Simulation summary

niobium disilicide on gallium antimonide (110) by r²SCAN -> interface energy per unit area 1.53 J/m²
α-mercuric sulfide, +1% equibiaxial strain in (0001) by r2SCAN+D3(BJ) (remark: without LO-TO splitting) -> highest optical phonon frequency at Γ 342 1/cm [experiment: unstrained HgS (P3121): highest zone-centre phonon = 342 cm⁻¹ (Raman and infrared spectroscopy)]
CaMg2As2 (P-3m1) by HSE06+SOC -> carrier concentration n = p in the undoped material at 900 K 9.1e+14 cm^-3
AuPt2Sr3 (Cmmm, no. 65) by r²SCAN -> free-carrier plasma energy without interband screening 4.49 eV, smallest eigenvalue of the unscreened plasma frequency tensor 4.25 eV, lowest volume plasmon energy E_p 10.16 eV, plasmonic FOM (−Re ε/Im ε) at 633 nm 0.08, solar absorptivity of the opaque material 47 %, visible light transmittance of a 10 nm film 29 %
Mg3Pd2Ag3 (P-62m) by r²SCAN -> Bader volume averaged over Mg sites 5.9 Å³, Bader volume averaged over Pd sites 25.6 Å³, Bader volume averaged over Ag sites 22.8 Å³
hexagonal gallium nitride (10-10) on trigonal lanthanum oxyselenide (01-11) by r2SCAN+rVV10 -> work of separation 1.04 J/m², shortest interatomic distance across the interface 1.86 angstrom, potential step due to the interface dipole 0.62 eV
PbCa17O18 (P4/mmm, no. 123) by HSE06 -> net spin moment 0.00 μB per atom
RuFeCaGe2 (I-4m2, no. 119) by r²SCAN -> volume magnetization μ_0M 0.34 T, spin polarization at the Fermi level -6 %